DFT results

Calculations on MnSbO₂At (P2₁/m) with r²SCAN+rVV10 yield a volume of 21.7 Å³/atom. With DFT (PBEsol), we obtain for Ba2Pt2Pd2Sb3 (I-4m2) a volume of 24.8 Å³/atom. Calculations on Ta₂Ru₄ZnSn (I4₁/amd) with hybrid DFT (HSE06) yield a volume of 15.1 Å³/atom. Calculations on GeV₂Se₅ (P2₁/m) with r²SCAN+rVV10 yield a volume of 21.7 Å³/atom. With MS-PBEl, we obtain for LuNa₂GaS₄ (I4̄) a volume of 26.9 Å³/atom. Calculations on Sr₃C (Cmme) (at a pressure of 2 GPa) with DFT (r2SCAN) yield a volume of 32.7 Å³/atom. Calculations on LaPdIn (P6̄2m) with r²SCAN+rVV10 yield a volume of 23.8 Å³/atom. With DFT (LDA), we obtain for Nb₂ZnGa₅ (Cmmm) a volume of 15.0 Å³/atom. With DFT (r2SCAN), we obtain for Y3MgAgAu2In2 (Amm2) a volume of 22.8 Å³/atom. With PET-MAD-S 1.6 (machine-learned potential), we obtain for TiSn3S7Se (R3m) (-1% uniaxial strain along [0001]) a volume of 23.2 Å³/atom. Calculations on Ca₃PdAg₃ (C2/m) with DFT (r2SCAN) yield a volume of 24.4 Å³/atom. Calculations on α-quartz GeO₂ with r²SCAN+D4 yield a volume of 13.3 Å³/atom. Experiment gives it a volume of 13.53 Å³/atom (diffraction).